{"formula": "SrPdPtP", "sg": "Imm2", "xc": "DFT-r2SCAN", "color coordinate L*": 70, "color coordinate a*": 1, "colour coordinate b*": -6, "C*": 6}
{"formula": "GeAsSe(001) on a CsAuCl3(001) substrate", "xc": "r²SCAN+rVV10", "work per unit area to separate the interface into two free surfaces [J m⁻²]": 0.17, "shortest nearest-neighbour distance across the interface [Å]": 3.45, "interface dipole [eV]": 0.30}
{"formula": "LaOs4B4", "sg": "P42/n", "xc": "DFT-r2SCAN", "electric field gradient (EFG) Vzz at lanthanum nuclei [×10²¹ V/m²]": 15.4, "asymmetry parameter of the electric field gradient at La": 0.00, "magnitude of the La quadrupole coupling constant [MHz]": 76.9, "highest-frequency La NQR line [MHz]": 16.5, "electric field gradient (EFG) Vzz at boron nuclei [×10²¹ V/m²]": 1.40}
{"formula": "hexagonal barium titanate", "sg": "P63/mmc", "case": "n-type carriers", "xc": "r²SCAN + spin-orbit coupling", "Seebeck coefficient S at T = 900 K and doping concentration 1e+18 cm⁻³ [μV/K]": -703, "Seebeck coefficient S at T = 900 K and doping concentration 1e+19 cm⁻³ [μV/K]": -506, "Seebeck coefficient S at T = 900 K and doping concentration 1e+20 cm⁻³ [μV/K]": -321, "Seebeck coefficient S at T = 900 K and doping concentration 1e+21 cm⁻³ [μV/K]": -189}
{"formula": "CsNa2Cu3P2", "sg": "R-3m", "xc": "DFT-r2SCAN", "electric field gradient (EFG) Vzz at cesium nuclei [×10²¹ V/m²]": -5.30, "asymmetry parameter of the electric field gradient at Cs": 0.00, "magnitude of the Cs quadrupole coupling constant [MHz]": 0.439, "highest-frequency Cs NQR line [MHz]": 0.094, "electric field gradient (EFG) Vzz at sodium nuclei [×10²¹ V/m²]": 1.64, "asymmetry parameter of the electric field gradient at Na": 0.00}
{"formula": "(103) Y2ScN3 surface", "sg": "Immm", "case": "top layer Y2ScN3, then Y2ScN3", "xc": "DFT-r2SCAN", "calculated forbidden gap width at the crystal surface [eV]": 0.50}
{"formula": "NaNpOsO6", "sg": "P-31c", "xc": "DFT-r2SCAN", "magnitude of ms(Np) with SOC [μ_B]": 1.20, "magnitude of ms(Os) with SOC [μ_B]": 1.16}
{"formula": "Ba2ZnHfTe5", "sg": "Cmc21", "xc": "r²SCAN+rVV10", "shear modulus μ [GPa]": 18.8, "Young's modulus of elasticity [GPa]": 47.8, "transverse contraction ratio": 0.27, "density [g/cm3]": 6.32, "bulk modulus B [GPa]": 33.9, "universal elastic anisotropy (AU)": 0.85}
{"formula": "zircon-type ScPO4", "sg": "I41/amd", "xc": "DFT-HSE06", "calculated VBM–CBM gap [eV]": 6.7, "expt.": "optical gap 7.5 eV (powder, exciton peak in VUV luminescence excitation spectrum)"}
{"formula": "CuTi2(PO4)3", "sg": "R-3c", "case": "(01-12) surface, ending in half a plane of Cu over O, from the bulk band edges", "xc": "DFT-r2SCAN", "surface electron affinity χ [eV]": 5.4}
{"formula": "Li2Lu2Pd2SiGe", "sg": "R3m", "xc": "DFT-PBEsol", "calculated direct gap Eg,dir [eV]": 1.056}
{"formula": "PbCl3", "sg": "Pmmn", "xc": "r²SCAN+rVV10", "dNN(Cl–Cl) [Å]": 2.61, "dNN(Pb–Cl) [Å]": 2.95}